Calculations on YNi₄Ge₂ (P4₂/mnm, no. 136) with r2SCAN meta-GGA yield an unscreened Drude plasma energy of 3.32 eV, a lowest principal unscreened plasma frequency of 2.87 eV, a position of the lowest plasmon resonance of 17.10 eV, a LSPR quality factor −ε′/ε″ (λ = 633 nm) of 0.31, a percentage of solar radiation absorbed by an opaque slab of 39 % and a luminous transmittance T_lum for a 10 nm thin film of 28 %.
Calculations on a tellurium-on-mercury antisite defect in HgCd₃Te₄ (P4̄m2, no. 115) with r2SCAN+rVV10 with HSE06 band edges (remark: further charges may be stable) yield a (+2/+1) charge transition level above the VBM of 0.14 eV, a (+2/+1) charge transition level below the CBM of 0.97 eV, a (+1/0) charge transition level above the VBM of 0.34 eV, a donor ionization energy (+1/0) of 0.77 eV, a (0/-2) charge transition level above the VBM of 0.85 eV and a (0/-2) charge transition level below the CBM of 0.26 eV.
With GGA-PBEsol, we obtain for Zr₂Ir₃CuSi₄ (P4̄m2, no. 115) (remark: without LO-TO splitting) a top zone-centre optical mode of 469 cm^-1.
With HSE06 hybrid DFT, we obtain for C₈H₈Cu₂N₈(011) (P2₁/c, no. 14) (terminated by N over N₂H, from the bulk band edges) a surface electron affinity χ of 2.47 eV.
Calculations on YAlAs₂ (P3m1, no. 156) with rSCAN yield a mh* (harmonic average over directions) of 1.250 m_e.
Calculations on Ca₃Mg₄Ge₄ (Immm, no. 71) with r2SCAN meta-GGA yield an interband ε2 at 3 eV of 21 and an interband ε2 at 5 eV of 5.3.
Calculations on InGa₃N₄ (Cm, no. 8) with HSE06 hybrid DFT yield a calculated band gap Eg of 2.22 eV. Experimentally, In0.25Ga0.75N (alloy, wurtzite, P63mc) has a band gap of 2.71 eV (film, spectroscopic ellipsometry).
Calculations on InVF₄ (C2/c, no. 15) with r2SCAN+U yield an elastic tensor component C44 of 51.2 GPa, an elastic tensor component C55 of 21.4 GPa, an elastic tensor component C66 of 24.7 GPa, an elastic tensor component C15 of 6.4 GPa, an elastic tensor component C25 of -1.3 GPa and an elastic tensor component C35 of -11.3 GPa.
With r2SCAN shifted to the HSE06 gap, we obtain for Rb₃CuPd₂F₉ (C2/m, no. 12) a direct-transition absorption onset at α = 1 × 10⁴ cm⁻¹ of 3.14 eV, a calculated absorption onset energy minus bandgap of 0.01 eV, a direct-transition absorption onset at α = 10 × 10⁴ cm⁻¹ of 3.41 eV, a direct contribution to the absorption coefficient at 589 nm of 0.00 per μm and an ideal PCE at 0.5 μm absorber thickness (direct transitions only) of 3.1 %.
With r2SCAN meta-GGA, we obtain for CaCdSn (P-62m) a reflectance at 450 nm of 58 %, a reflectance at 550 nm of 61 %, a reflectance at 633 nm of 63 % and a reflectance at 650 nm of 63 %.
Calculations on RbIrNbO₆(010) (P2, no. 3) with r2SCAN meta-GGA (remark: may be polar) yield a surface energy per unit area of 0.73 J/m2.
Calculations on K₂MoCrAs₂ (P6̄, no. 174) (double counting: fixed, bands: r2scan, kelvin: 600) with r2SCAN+DMFT at 600 K with a fixed double counting, paramagnetic yield an energy gap from paramagnetic DMFT of 0.0 eV, a maximum persistent local magnetic moment along one axis in the paramagnetic state (DMFT) of 2.84 μB and a largest DMFT instantaneous local moment m_inst along the spin quantisation axis of 3.21 μB.
Calculations on Li₂FeBr₄ (Cmmm, no. 65) with r2SCAN+U and HSE06 yield a strongest IR peak position of 195 cm^-1, an intensity of the strongest infrared line of 474 km/mol, a total infrared intensity of 1726 km/mol and an ωLO,max of 318 cm^-1.
Calculations on ZnAlON (Pna2₁, no. 33) with r2SCAN meta-GGA yield a net magnetization of 0.00 μ_B/atom.
With HSE06 hybrid DFT, we obtain for MnNiSi₄ (P4/mmm, no. 123) a lowest Γ-point phonon frequency excluding acoustic modes (imaginary reported as negative) of 104.2 cm^-1.
With r2SCAN meta-GGA, we obtain for Hf₅ZrN₄(120) (Pmmm, no. 47) an E_vac − EF of 3.02 eV.
With r2SCAN meta-GGA, we obtain for Mg₂NiSi₂ (C2/m, no. 12) a formation energy from the elements of -0.30 eV/atom.
Calculations on an yttrium-site vacancy in Y₃CuO₆ (P1̄, no. 2) (site 2i at 0.39 0.47 0.73, in equilibrium with the phases into which the crystal would decompose) with r2SCAN with HSE06 band edges (remark: further charges may be stable) yield an energy of defect formation with the Fermi level at the gap centre of 3.07 eV.
With r2SCAN+rVV10, we obtain for CsLaCdBr₆ (P3̄1c, no. 163) a V/N of 40.9 A^3/atom.
With r2SCAN+rVV10, we obtain for PtSe (P4₂/mmc, no. 131) (no spin) a formation energy from the elements of -0.33 eV/atom.
With SevenNet-l3i5 (machine-learned potential), we obtain for YCuO₃ (R3̄c, no. 167) (+1.6% biaxial strain in the (0001) plane) a V/N of 11.1 A^3/atom.
With r2SCAN+U, we obtain for Na₂Mn(SO₄)₂ (C2/c, no. 15) a slope of Eg versus pressure of 60.4 meV/GPa, a calculated volumetric deformation potential of the energy gap of -2.66 eV, a calculated logarithmic volume derivative of the minimum direct bandgap of -2.60 eV, a volume scaling exponent of the magnetic moment of 0.01 and a bulk modulus under hydrostatic loading of 44.0 GPa.
With GGA-PBEsol, we obtain for NiRhPdGa (F4̄3m, no. 216) (+2% biaxial strain in the (001) plane) a density of states N(E) averaged over approximately EF ± 0.2 eV of 1.119 states/eV per atom, a mean Fermi velocity ⟨vF⟩ of 1.734 10⁵ m/s, a spin polarization near the Fermi level of -62.76 %, a max. atomic spin moment ms of 0.557 μB, a MAE per atom (> 0 for easy axis) of -0.024 meV/atom and a MCA energy density (+ easy axis, − easy plane) of -0.291 MJ/m³.
Calculations on Ru₂ZnSi₂ (P4/mbm, no. 127) with r2SCAN meta-GGA yield a worst-axis ρ0λ of 13.5 ×10⁻¹⁶ Ω m².